First-principles data

We ran DFT-HSE06 on TiS2 (space group R-3m) and found that its calculated energy gap is 0.65 eV. Measurements on TiS2 (P-3m1) find a band gap of 0.3 eV (give or take 0.1, an indirect gap, at an unstated temperature, by angle-resolved photoemission, on a nearly stoichiometric sample).
We ran DFT-PBEsol on CdHg3Se2STe (space group Cm) and found that its shear sound speed (polycrystalline) is 1.368 km/s and its θ_D from elastic constants is 149.3 K.
When RaPoI (space group Immm) is calculated with r2SCAN+SOC, the valence-band spin-splitting energy is 0.00 meV, the k-linear spin-splitting coefficient of the valence band is 0.00 eV Å, the conduction-band spin splitting is 0.00 meV and the conduction-band spin-splitting constant α is 0.00 eV Å.
We ran DFT-r2SCAN on Si2(CN2)N2 (space group Aea2) and found that its powder SHG coefficient is 0.75 pm/V, its maximum SHG coefficient d for parallel pump and harmonic polarizations is 1.12 pm/V and its Miller coefficient is 0.058 pm/V.
We ran PET-OMat-S (machine-learned potential) on LiZrRhPb (space group F-43m) (remark: without LO-TO splitting) and found that its highest-frequency Γ mode without LO–TO splitting is 351 cm⁻¹.
When CaY2Ni4In2 (space group C2/m) is calculated with DFT-r2SCAN, the plasma frequency ω_p is 3.40 eV, the square root of the mean-square Fermi velocity is 3.73 ×10⁵ m/s, the electrical resistivity times electron MFP is 17.5 ×10⁻¹⁶ Ω m², the plasma frequency along the direction where it is lowest is 2.64 eV, the maximum plasma frequency is 4.28 eV and the ρ × λ (best axis) is 12.0 ×10⁻¹⁶ Ω m².
When SnPt3S8 (space group C2/m) is calculated with r2SCAN+D3(BJ)-ATM+SOC, the calculated E_g^dir is 1.310 eV.
When P42/mnm RuO2(110) on Pm-3m NbIr3(100), fit 2 is calculated with r2SCAN+rVV10, the ideal work of separation (W_sep) is 3.68 J/m^2, the shortest distance across the interface is 1.85 Å and the V_CPD is 0.465 eV.
We ran vdW-DF2 on FeAl (space group Pm-3m) and found that its Fe spin moment is 0.68 Bohr magnetons. Experimentally, FeAl (Pm-3m) has an ordered moment of 0 μB (for Fe).
When NaFeO6Br (space group P312) is calculated with PBEsol+DMFT, the largest long-lived d-shell local moment in the paramagnetic state is 1.939 Bohr magnetons and the instantaneous d-shell moment (maximum over sites) is 2.280 Bohr magnetons.
When BaZrN2 (space group Pna21) is calculated with DFT-r2SCAN, the calculated lowest direct bandgap is 2.57 eV. When BaZrN2 (P4/nmm) is measured, the smallest direct gap is 1.99 eV (298 K, diffuse reflectance).
We ran r2SCAN+D3(BJ) on a nanosheet of Nb2AgF12 (space group P-1) (1-layer-thick film) and found that its cleavage energy is 0.22 J/m^2.